DFT results

r²SCAN predicts that AgNiLaSi$_{2}$ (P4/nmm) has an energy above the ground-state hull of 17 meV/atom, an E$_{coh}$ per atom of 4.81 eV per atom, a DOS at the Fermi level of 0.32 per eV per atom, a bare linear specific-heat coefficient γ$_{b}$ of 3.75 mJ/(mol K²) and a density of 6.76 g/cc.

r²SCAN gives anti-CdI2-type Ag$_{2}$F an electron–phonon coupling constant λ of 0.30, a partial λ of the lowest three phonon branches relative to λ$_{tot}$ of 50 %, a superconducting critical temperature T$_{c}$ of 0.00 K, an anisotropic T$_{c}$ of 0.00 K, an electronic specific heat coefficient γ including electron-phonon enhancement of 1.0 mJ/(K² mol of formula units) and a D(E$_{F}$) including both spins of 0.11 per eV per atom. In experiments on Ag2F (P-3m1), the superconducting temperature is 0.066 K (hexagonal) and the Sommerfeld coefficient is 0.621 mJ/(mol K²).

r²SCAN predicts that AgAsSeS (Pm) has a 50 K vibrational entropy of 34.4 J/(mol K), a 100 K vibrational entropy of 76.0 J/(mol K), a 200 K vibrational entropy of 133.2 J/(mol K), a 298 K vibrational entropy of 170.4 J/(mol K), a 600 K vibrational entropy of 238.4 J/(mol K) and a 1000 K vibrational entropy of 288.8 J/(mol K).

r²SCAN predicts that AuRuCa$_{2}$N (P4/mmm) has an energy above the ground-state hull of 56 meV/atom, an E$_{coh}$ per atom of 4.43 eV per atom, a DOS at the Fermi level of 0.36 per eV per atom, a bare linear specific-heat coefficient γ$_{b}$ of 4.25 mJ/(mol K²), a density of 6.89 g/cc and a formation energy E$_{f}$ calculated with spin–orbit coupling (SOC) of -0.689 eV per atom.

r2SCAN+rVV10 predicts that Ga$_{2}$YbSe$_{4}$ (Cccm) has an energy above the ground-state hull of 21 meV/atom, an E$_{coh}$ per atom of 3.86 eV per atom, a DOS at the Fermi level of 0.20 per eV per atom, a bare linear specific-heat coefficient γ$_{b}$ of 3.29 mJ/(mol K²), a density of 6.10 g/cc and a formation energy E$_{f}$ calculated with spin–orbit coupling (SOC) of -1.118 eV per atom.

r2SCAN+U predicts that InNi$_{2}$SbO$_{6}$ (R3) has a 50 K vibrational entropy of 8 J/(mol K), a 100 K vibrational entropy of 37 J/(mol K), a 200 K vibrational entropy of 112 J/(mol K), a 298 K vibrational entropy of 180 J/(mol K), a 600 K vibrational entropy of 329 J/(mol K) and a 1000 K vibrational entropy of 451 J/(mol K).

r²SCAN predicts that Mg$_{3}$Sc$_{13}$ (Amm2) has an energy above the ground-state hull of 40 meV/atom, an E$_{coh}$ per atom of 3.57 eV per atom, a DOS at the Fermi level of 1.00 per eV per atom, a bare linear specific-heat coefficient γ$_{b}$ of 37.6 mJ/(mol K²) and a density of 2.78 g/cc.

r²SCAN predicts that ZnCu$_{3}$Zr (P2$_{1}$/m) has an energy above the ground-state hull of 46 meV/atom, an E$_{coh}$ per atom of 3.93 eV per atom, a DOS at the Fermi level of 0.45 per eV per atom, a bare linear specific-heat coefficient γ$_{b}$ of 5.30 mJ/(mol K²) and a density of 8.12 g/cc.